{"formula": "TiWO4", "sg": "C2/m", "xc": "DFT (r2SCAN)", "density [g/cm³]": 7.65, "energy above competing phases [meV/atom]": 27, "cohesive energy [eV/atom]": 6.69, "states at Fermi level [per eV per atom]": 0.30}
{"formula": "3R-molybdenum disulphide", "sg": "R3m", "case": "isolated sheet, number of layers: 2", "xc": "PBE+D3(BJ)", "cleavage energy [J/m2]": 0.55}
{"formula": "infinite-layer CaCuO2", "expt.": "CaCuO2 (infinite-layer, P4/mmm): highest zone-centre phonon = 573 cm⁻¹ (film, 300 K, infrared reflectivity)", "xc": "DFT (LDA)", "remark": "without LO-TO splitting", "top optical phonon [cm-1]": 641}
{"formula": "CsSn2Cl5", "sg": "Ima2", "xc": "r²SCAN+rVV10", "energy of formation [eV/atom]": -1.55}
{"formula": "K3Ti4F18", "sg": "R3", "xc": "DFT (r2SCAN)", "volume [Å³/atom]": 14.9}
{"formula": "SiB2O5", "sg": "C2", "xc": "r²SCAN+rVV10", "density [g/cm³]": 1.96, "energy above competing phases [meV/atom]": 59, "cohesive energy [eV/atom]": 6.66}
{"formula": "BiBeO2F", "sg": "P4mm", "xc": "DFT (r2SCAN)", "volume [Å³/atom]": 11.8}
{"formula": "cesium tetrachloroaluminate", "sg": "I-4", "expt.": "CsAlCl4 (Pnma): volume = 32.35 Å³/atom (diffraction)", "xc": "DFT (r2SCAN)", "volume [Å³/atom]": 31.2}